Simulation summary

compound; symmetry; system; functional; remark; result; measured
strontium manganese germanide (SrMnGe); P4/nmm, tetragonal; at 600 kelvin; r2SCAN+rVV10; -; "50% quantile of the κ_L-weighted phonon frequency distribution for a 100 nm grain size 82 cm-1; 90% quantile of the κ_L-weighted phonon frequency distribution for a 100 nm grain size 136 cm-1"; -
beta-Mn-type Mo3Co2N; -; -; r2SCAN + spin-orbit coupling; -; spin magnetization 0.47 T; -
intermetallic Ca3Mg2Zn2; C2/m, monoclinic; -; r2SCAN meta-GGA; -; "elastic stiffness C44 27.3 GPa; elastic stiffness C55 14.0 GPa; elastic stiffness C66 24.0 GPa; elastic stiffness C15 3.3 GPa; elastic stiffness C25 -2.8 GPa; elastic stiffness C35 0.2 GPa"; -
CsRbPo4; P4/mmm, tetragonal; -; r2SCAN+rVV10; -; "ε_1 at 633 nm -7.7; ε_2 at 633 nm 0.66"; -
MgCdZr2Zn2; Imma; -; SOGGA11; -; "DOS near E_F (about ±0.4 eV) 0.568 states/eV per atom; ΔH_mix relative to MgZrZn (P4/nmm) and CdZrZn (P4/nmm) -25.76 meV per atom"; -
MnPtAl; P63/mmc; -; r2SCAN meta-GGA; -; "hyperbolic spectral bandwidth Δ(ħω) 0.00 eV; mean imaginary part of the interband dielectric function from 800 to 2500 nm 21"; -
intermetallic PdNiAu2Sn4; P2/m, monoclinic; substitutional Ge impurity at the Sn site (6-fold site), substitution level 1/16; r2SCAN meta-GGA; -; substitution energy 0.4 eV; -
CaCuScTe2Se; Cmcm, orthorhombic; hole transport; r2SCAN + spin-orbit coupling; The undoped crystal's own electrons and holes change the coefficient by 10 μV/K or more up to 10¹⁸ per cm³ at 600 K and up to 10¹⁹ at 900 K, and the second set's often at heavier doping and lower temperature too. Those values hang on the gap, and on giving electrons and holes the same relaxation time. r2SCAN usually makes a gap too narrow. HSE06 gives these bands a gap of 0.84 eV; "maximum PF/τ at room temperature 4.1 ×10¹⁰ W/(m K² s); maximum PF/τ at 600 K 13 ×10¹⁰ W/(m K² s); maximum PF/τ at 900 K 24 ×10¹⁰ W/(m K² s)"; -
DyMoO4Cl (001); C2/m, monoclinic; Cl termination above Dy, 2 O, O and Mo; r2SCAN meta-GGA; 4f levels left out; "energy of filled surface states above the top of the valence band 0.62 eV; azimuthally averaged tensile surface stress 0.2 N/m"; -
AgScSnSeS2; Cmcm, orthorhombic; -; r2SCAN shifted to the HSE06 gap; -; "zero-frequency electronic refractive index 3.17; clamped-ion dielectric permittivity ε(∞) 10.0; n at 589 nm 4.48; optical birefringence (λ → ∞) 0.188; refractive-index anisotropy at 589 nm 1.356; photon energy hν at the 1 per micron onset of direct absorption 2.10 eV"; -
C2H8N5O3P; P21/c; -; r2SCAN+rVV10; -; mean atomic volume 9 Å^3/atom; volume 9.48 Å³/atom (120 K, diffraction)
barium copper iron fluoride (Ba2Cu2FeF11); P3_2, trigonal; -; HSE06 hybrid DFT; -; theoretical band-gap energy 4.8 eV; -
Ti6HfNb2In3; Cmmm; -; optB86b-vdW; -; DOS near E_F (about ±0.4 eV) 1.212 states/eV per atom; -
CaCrO4; I41/amd; at 5 GPa; DFT (PBEsol); -; bulk modulus 106 GPa; CaCrO4 (I41/amd) at ambient pressure: bulk modulus 103.7 GPa (powder, energy-dispersive X-ray diffraction in a diamond anvil cell)
intermetallic La2Rh2In; Immm, orthorhombic; -; r2SCAN meta-GGA; -; "V_zz(In) 15.3 ×10²¹ V/m²; indium electric field gradient (EFG) asymmetry parameter 0.40; absolute value of the nuclear quadrupole coupling constant of indium 286 MHz; highest nuclear quadrupole resonance frequency of indium 47.0 MHz"; -
potassium lithium tungsten oxide (KLiWO4); Cc, monoclinic; -; r2SCAN shifted to the HSE06 gap; -; "photon energy hν at the 1 per micron onset of direct absorption 6.82 eV; theoretical optical absorption onset relative to E_g 0.15 eV; photon energy hν at the 10 per micron onset of direct absorption 6.87 eV; optical absorption coefficient for vertical transitions at a wavelength of 589 nm 0.00 per μm; ideal solar cell efficiency η (thickness L = 0.5 μm, direct absorption) 0.0 %"; -
Ca2Ru2Ge2C; C2/m; -; r2SCAN meta-GGA; -; "absorption cross section per unit volume of a small sphere in water from 400 to 700 nm 15 μm²/μm³; absorption cross section per unit volume of a small sphere in water from 700 to 1350 nm 6.8 μm²/μm³"; -
intermetallic MnAl2; P4/mmm, tetragonal; -; PBEsol+DMFT; -; "max. long-lived d moment (PM state) 1.287 μB; largest instantaneous d-electron local moment 2.269 μB; quasiparticle mass enhancement factor m*/m_b 2.827"; -
Cd3GeO4; P1; -; SevenNet-0 (machine-learned potential); -; bulk modulus 49 GPa; -
intermetallic CuAl; Pmma, orthorhombic; -; SOGGA; -; "DOS near E_F (about ±0.4 eV) 0.217 states/eV per atom; highest zone-center phonon frequency of the computed cell 334.9 cm-1"; -
SbOCl; P4/nmm, tetragonal; -; SCAN+rVV10; -; E_f -1.3 eV atom⁻¹; SbOCl (P21/c): formation enthalpy -1.32 eV/atom (298 K)
Zn2AlO2N; Cmc2_1, orthorhombic; -; r2SCAN meta-GGA; -; E_f -1.7 eV atom⁻¹; -
Pd4Ag3Ga; I4/mmm; -; r2SCAN meta-GGA; -; DOS at E_F 0.22 per eV per atom; -
CsLiCdO2; C2/m; -; HSE06 hybrid DFT; -; theoretical band-gap energy 2.9 eV; -